First-principles data

AlB2-type HfB2 in P6/mmm, -3% uniaxial strain along [11-20] by TM -> mean atomic volume 9.5 Å3/atom; vs experiment: unstrained HfB2 (P6/mmm): volume = 9.90 Å³/atom (diffraction)
Au<sub>3</sub>IrSc<sub>4</sub> in P4/mmm by DFT (r2SCAN) -> mean atomic volume 18.6 Å3/atom
AuY<sub>5</sub> in C2/m by DFT (r2SCAN) -> mean atomic volume 30.1 Å3/atom
AlGaS<sub>2</sub>Se in Cm, -2.4% [010] uniaxial strain by DFT-PBEsol -> mean atomic volume 22.1 Å3/atom
low-cristobalite AlPO4 in C2221 by DFT (r2SCAN) -> mean atomic volume 14.7 Å3/atom; vs experiment: AlPO4 (P3221): volume = 12.88 Å³/atom (298 K, diffraction)
Li2AlO2F in P-3m1 by PET-OMAD-S (machine-learned potential) -> mean atomic volume 8.0 Å3/atom
LiWMoO<sub>11</sub>P<sub>2</sub> in Cm by r2SCAN+U -> mean atomic volume 12.3 Å3/atom
In<sub>3</sub>Rh<sub>2</sub>NiMg<sub>3</sub> in P-62m by DFT (r2SCAN) -> mean atomic volume 17.4 Å3/atom
KEu(NH2)3 in P21/c by DFT (r2SCAN) -> mean atomic volume 12.1 Å3/atom
GaInAg<sub>2</sub> in R3m by DFT (r2SCAN) -> mean atomic volume 18.9 Å3/atom
Rh2Pd3 in R-3m by DFT (r2SCAN) -> mean atomic volume 14.4 Å3/atom
Sn5GeSiC3 in Cm by HISS -> mean atomic volume 19.6 Å3/atom
ScCeO<sub>3</sub>Cl in C2/m by DFT (r2SCAN) -> mean atomic volume 16.5 Å3/atom
ZnCu<sub>2</sub>Ti<sub>3</sub> in P2/m by DFT (r2SCAN) -> mean atomic volume 14.6 Å3/atom
PbY<sub>3</sub>B in Pm-3m by DFT (r2SCAN) -> mean atomic volume 25.6 Å3/atom
C14H17BrN2 in P21 by r2SCAN+rVV10 -> mean atomic volume 9.6 Å3/atom
BiSbS2F2 in Pmn21 by optB88-vdW -> mean atomic volume 18.9 Å3/atom
WRu2 in I41/amd by r2SCAN+rVV10 -> mean atomic volume 14.2 Å3/atom
C<sub>6</sub>H<sub>6</sub>O<sub>7</sub> in P2<sub>1</sub>2<sub>1</sub>2<sub>1</sub> by r2SCAN+rVV10 -> mean atomic volume 9.1 Å3/atom; vs experiment: volume = 9.64 Å³/atom (292 K, diffraction)
MoNb<sub>2</sub>O<sub>8</sub> in Cmm2, under biaxial strain of +3% in the (001) plane by DFT-PBEsol -> mean atomic volume 14.5 Å3/atom
PtSnS2 in Pc by r2SCAN+rVV10 -> mean atomic volume 21.2 Å3/atom
CaYGe2 in Amm2 by DFT (r2SCAN) -> mean atomic volume 23.4 Å3/atom
AlRh<sub>3</sub>Gd<sub>2</sub> in R-3m, at p = 5 GPa by DFT-PBEsol -> mean atomic volume 16.9 Å3/atom
Y<sub>5</sub>Si<sub>3</sub>N<sub>9</sub> in Cmce by hybrid DFT (HSE06) -> mean atomic volume 12.6 Å3/atom